First-principles data

Q: What does r2SCAN+rVV10 give for BaAuVTe3 (P21/m)?
A: The energy above hull is 93 meV/atom, the cohesive energy is 3.97 eV/atom, the states at Fermi level is 0.36 per eV per atom, the unenhanced Sommerfeld coefficient is 5.04 mJ/(mol K²), the density is 7.20 g/cm³ and the formation energy with spin-orbit coupling is -0.880 eV/atom.

Task: estimate the r2SCAN meta-GGA result for YMg$_2$Pt$_2$ (#139).
Answer: energy above hull 53 meV/atom, cohesive energy 4.71 eV/atom, states at Fermi level 0.45 per eV per atom, unenhanced Sommerfeld coefficient 5.35 mJ/(mol K²), density 8.84 g/cm³ and formation energy with spin-orbit coupling -0.905 eV/atom

Q: What does r2SCAN meta-GGA give for ErBi2O4Cl (P4/mmm)?
A: The isochoric heat capacity (50 K) is 47.2 J/(mol K), the isochoric heat capacity (100 K) is 93.6 J/(mol K), the isochoric heat capacity (200 K) is 145.6 J/(mol K), the isochoric heat capacity (298 K) is 169.6 J/(mol K), the isochoric heat capacity (600 K) is 191.2 J/(mol K) and the isochoric heat capacity (1000 K) is 196.0 J/(mol K).

Task: estimate the r2SCAN meta-GGA result for CaLa2Cu (P4mm).
Answer: energy above hull 77 meV/atom, cohesive energy 3.47 eV/atom, states at Fermi level 1.04 per eV per atom, unenhanced Sommerfeld coefficient 9.84 mJ/(mol K²) and density 5.10 g/cm³

Task: estimate the r2SCAN meta-GGA result for Sc2GaC (C2/c).
Answer: energy above hull 70 meV/atom, cohesive energy 5.25 eV/atom, states at Fermi level 0.51 per eV per atom, unenhanced Sommerfeld coefficient 4.76 mJ/(mol K²) and density 4.13 g/cm³

Task: estimate the PBEsol+DMFT result for MoIr5 (Cmmm) (at 16 GPa).
Answer: electronic heat capacity coefficient γ 10.476 mJ/(mol K²)

Task: estimate the PBEsol+DMFT result for YTiB4 (#191).
Answer: electronic heat capacity coefficient γ 3.840 mJ/(mol K²)

Q: What does r2SCAN meta-GGA give for WCrNi$_{14}$ (#123)?
A: The energy above hull is 36 meV/atom, the cohesive energy is 4.77 eV/atom, the states at Fermi level is 1.15 per eV per atom, the unenhanced Sommerfeld coefficient is 43.2 mJ/(mol K²), the density is 10.05 g/cm³ and the formation energy with spin-orbit coupling is 0.018 eV/atom.

Q: What does r2SCAN meta-GGA give for SrPt2InSb (P21/m)?
A: The energy above hull is 35 meV/atom, the cohesive energy is 4.49 eV/atom, the states at Fermi level is 0.50 per eV per atom, the unenhanced Sommerfeld coefficient is 5.90 mJ/(mol K²), the density is 10.23 g/cm³ and the formation energy with spin-orbit coupling is -0.839 eV/atom.

Q: What does PBEsol+DMFT give for Ba2Cu3S5 (Cmmm)?
A: The electronic heat capacity coefficient γ is 10.24 mJ/(mol K²).

Task: estimate the r2SCAN meta-GGA result for La3CoGaS7 (P63).
Answer: vibrational entropy (50 K) 42 J/(mol K), vibrational entropy (100 K) 130 J/(mol K), vibrational entropy (200 K) 281 J/(mol K), vibrational entropy (298 K) 386 J/(mol K), vibrational entropy (600 K) 587 J/(mol K) and vibrational entropy (1000 K) 738 J/(mol K)

Task: estimate the GGA-PBEsol result for tetragonal GeP (#107).
Answer: lowest optical phonon at the zone centre (negative if imaginary) 221.2 cm⁻¹, mean linear thermal expansion coefficient at 300 K 10.92 10⁻⁶/K, thermal expansion coefficient across the c axis at 300 K 14.14 10⁻⁶/K, thermal expansion coefficient along the c axis at 300 K 4.485 10⁻⁶/K, mean Grüneisen parameter at 300 K 1.289 and heat capacity at constant pressure at 300 K 46.58 J/(mol K)
In the lab, GeP (C2/m) shows a heat capacity of 44.36 J/(mol K) (298.15 K, low-temperature calorimetry).

Task: estimate the r2SCAN meta-GGA result for Ti$_3$W$_2$MoB$_4$ (#38).
Answer: energy above hull 41 meV/atom, cohesive energy 6.72 eV/atom, states at Fermi level 0.32 per eV per atom, unenhanced Sommerfeld coefficient 7.5 mJ/(mol K²), density 9.56 g/cm³ and formation energy with spin-orbit coupling -0.669 eV/atom

Q: What does PBEsol+DMFT give for MgScTiCSn (#47)?
A: The electronic heat capacity coefficient γ is 9.190 mJ/(mol K²).

Task: estimate the PBEsol+DMFT result for TiNb2Sn (P42/mmc).
Answer: electronic heat capacity coefficient γ 20.688 mJ/(mol K²)

Task: estimate the PBEsol+DMFT result for the CoPdNi$_5$ (11$\bar{2}$0) surface (#160) (film thickness 3.8 Å).
Answer: electronic heat capacity coefficient γ 249.34 mJ/(mol K²)

Task: estimate the PBEsol+DMFT result for hexagonal FeNiGe (remark: not the ground state).
Answer: electronic heat capacity coefficient γ 65.31 mJ/(mol K²)

Task: estimate the r2SCAN meta-GGA result for Al$_3$As$_2$Sb (#156).
Answer: lowest optical phonon at the zone centre (negative if imaginary) 57.30 cm⁻¹, mean linear thermal expansion coefficient at 300 K 4.373 10⁻⁶/K, thermal expansion coefficient across the c axis at 300 K 4.595 10⁻⁶/K, thermal expansion coefficient along the c axis at 300 K 3.930 10⁻⁶/K, mean Grüneisen parameter at 300 K 0.603 and heat capacity at constant pressure at 300 K 133.86 J/(mol K)

Q: What does r2SCAN meta-GGA give for Pu2Ti2O5Se2 (I4/mmm)?
A: The energy above hull is 0.0 meV/atom, the cohesive energy is 6.17 eV/atom, the states at Fermi level is 0.07 per eV per atom, the unenhanced Sommerfeld coefficient is 1.8 mJ/(mol K²), the density is 7.71 g/cm³ and the formation energy with spin-orbit coupling is -2.960 eV/atom.

Task: estimate the r2SCAN meta-GGA result for Sc$_2$AuSe (#63).
Answer: energy above hull 4 meV/atom, cohesive energy 4.85 eV/atom, states at Fermi level 0.46 per eV per atom, unenhanced Sommerfeld coefficient 4.36 mJ/(mol K²), density 7.42 g/cm³ and formation energy with spin-orbit coupling -1.368 eV/atom

Q: What does r2SCAN+rVV10 give for MgCdSeS (#156)?
A: The isochoric heat capacity (50 K) is 30.4 J/(mol K), the isochoric heat capacity (100 K) is 58.8 J/(mol K), the isochoric heat capacity (200 K) is 84.4 J/(mol K), the isochoric heat capacity (298 K) is 92.4 J/(mol K), the isochoric heat capacity (600 K) is 97.6 J/(mol K) and the isochoric heat capacity (1000 K) is 99.2 J/(mol K).

Task: estimate the r2SCAN+rVV10 result for Au3Bi4 (C2/m).
Answer: energy above hull 23 meV/atom, cohesive energy 3.07 eV/atom, states at Fermi level 0.44 per eV per atom, unenhanced Sommerfeld coefficient 7.28 mJ/(mol K²), density 12.77 g/cm³ and formation energy with spin-orbit coupling 0.022 eV/atom

Q: What does r2SCAN meta-GGA give for Zr2VRu5B2 (P4/mbm)?
A: The energy above hull is 0.0 meV/atom, the cohesive energy is 6.68 eV/atom, the states at Fermi level is 0.30 per eV per atom, the unenhanced Sommerfeld coefficient is 7.0 mJ/(mol K²) and the density is 9.51 g/cm³.

Task: estimate the PBEsol+DMFT result for TiWMoCo (#44) (uniaxial [010] strain of -0.5%).
Answer: electronic heat capacity coefficient γ 14.868 mJ/(mol K²)